Simulation summary

crystal & space group & system & functional & result & measured \\
\hline
Sc$_{4}$AgAl & C2/m, no. 12 & - & r2SCAN & n(Sc 3d) per atom summed over filled states 1.9; E$_{F}$-referenced center of mass of the occupied Sc 3d partial DOS -1.17 eV; n(Ag 4d) per atom summed over filled states 9.7; E$_{F}$-referenced center of mass of the occupied Ag 4d partial DOS -5.26 eV; n(Al 3p) per atom summed over filled states 2.7; E$_{F}$-referenced center of mass of the occupied Al 3p partial DOS -2.14 eV & - \\
zinc-blende GeSi & F-43m & interstitial As & r2SCAN with HSE06 band edges & reorganisation energy λ for hole capture by a centre of charge -1 0.09 eV; average phonon energy for hole capture in charge state -1 39 meV; lower limit on the Huang–Rhys factor for hole capture by a center of charge -1 2.2 & - \\
Na$_{2}$CuVF$_{7}$ & Pnma, no. 62 & - & r2SCAN+U shifted to the HSE06 gap & RI (long-wavelength limit) 1.50; optical permittivity ε$_{opt}$ 2.26; RI at 589 nm 1.54; Δn (long-wavelength limit) 0.059; birefringence at 589 nm 0.076; V-number 14 & - \\
Ba$_{4}$Hf$_{3}$O$_{10}$ & I4/mmm, no. 139 & Nb incorporated on the Hf sublattice (Nb$_{Hf}$), Wyck. 2a, frac. coords. 0 0 0 & HSE06 & (+/0) CTL above the VBM 3.84 eV; (+/0) CTL below the CBM 1.35 eV; (0/-) CTL above the VBM 4.41 eV; (0/-) CTL below the CBM 0.77 eV & - \\
MnFeGe & Pmmn, no. 59 & - & r2SCAN & elastic constant C$_{11}$ 132 GPa; elastic constant C$_{12}$ 88.6 GPa; elastic constant C$_{13}$ 88.8 GPa; elastic constant C$_{22}$ 231 GPa; elastic constant C$_{23}$ 49.6 GPa; elastic constant C$_{33}$ 247 GPa & - \\
defect chalcopyrite mercury indium selenide & - & - & r2SCAN & unit cell dimension a 5.944 Å; c lattice constant 11.655 Å & a = 5.764, c = 11.8 Å \\
Sc5Pt3 & P63/mcm & - & r2SCAN & average Bader volume of Sc 12.2 Å³; average Bader volume of Pt 30.9 Å³ & - \\
Zn$_{4}$S$_{2}$SeTe & Amm2, no. 38 & - & PBEsol & bulk modulus B 66 GPa & - \\